DFT results

crystal & symmetry & case & theory & remark & result \\
\hline
Fe$_2$O(CO$_3$)$_2$ & C2/c & - & DFT-HSE06 & - & largest sphere-integrated Fe moment magnitude 3.73 μ_B \\
Ag$_2$CdO$_4$ & I4$_1$/a & Ag$_{\mathrm{Cd}}$ & r2SCAN with HSE06 band edges & - & (0/-1) defect level above the top of the valence band 1.83 eV; (0/-1) defect level below the bottom of the conduction band 0.32 eV \\
Cu$_4$SnP$_{10}$ & R3m & C$_{\mathrm{P}}$, 3a site (0, 0, 0.87), most favorable growth conditions for the defect & r2SCAN with HSE06 band edges & - & energy of defect formation with the Fermi level at the gap centre 1.97 eV \\
LaScPt2Ge2 & P-3m1 & - & DFT-r2SCAN & - & N(E$_F$) including spin-orbit coupling 0.32 per eV per atom \\
SrCoIrP$_2$ & I-4m2 & - & DFT-r2SCAN & - & minimum Co–P interatomic distance 2.29 Å; minimum Ir–P interatomic distance 2.29 Å; minimum Sr–P interatomic distance 3.21 Å \\
Nd$_{11}$Ni$_4$In$_9$ & Cmmm & - & DFT-r2SCAN & - & ρλ along the worst axis 60.7 ×10⁻¹⁶ Ω m² \\
BeO & P42/mnm & Ga on Be's site, in the growth that favours it most & r2SCAN with HSE06 band edges & - & defect formation energy ΔH$_D$,q (q = +1, E$_F$ = E$_V$) -2.45 eV; defect formation energy ΔH$_D$,q (q = 0, E$_F$ = E$_V$) 4.28 eV; defect formation energy ΔH$_D$,q (q = -1, E$_F$ = E$_V$) 10.73 eV; defect formation energy ΔH$_D$,q (q = -2, E$_F$ = E$_V$) 19.50 eV; defect formation energy ΔH$_D$,q (q = -3, E$_F$ = E$_V$) 27.42 eV \\
MgZnS$_2$ & P-4m2 & - & DFT-r2SCAN & - & net magnetization 0.00 Bohr magnetons per atom \\
PtTeCl$_2$ & P2$_1$/m & - & SCAN+rVV10 & doubtful: it includes the strain energy of another functional's geometry & formation enthalpy -0.66 eV/atom \\
ZrIr$_3$B & Pm-3m & - & DFT-HSE06 & - & calculated band gap 0.00 eV \\
BaZnAlF$_7$ & C2/c & ion: Mn2+ & a hybrid's calculation of manganese's light (HSE06 ΔSCF on r2SCAN+U's structure, scaled to measurement) & - & Mn²⁺ photoluminescence (PL) energy 2.36 eV \\
amorphous Si$_{0.81}$Mg$_{0.19}$O$_{0.417}$N$_{0.929}$ & - & - & r2SCAN+rVV10 & a learned potential made the glass & harmonic vibrational heat capacity per unit mass at 100 K 0.197 kJ/(kg K); harmonic vibrational heat capacity per unit mass at 150 K 0.357 kJ/(kg K); harmonic vibrational heat capacity per unit mass at 200 K 0.501 kJ/(kg K); harmonic vibrational heat capacity per unit mass at 250 K 0.624 kJ/(kg K); harmonic vibrational heat capacity per unit mass at 300 K 0.727 kJ/(kg K); harmonic vibrational heat capacity per unit mass at 400 K 0.879 kJ/(kg K) \\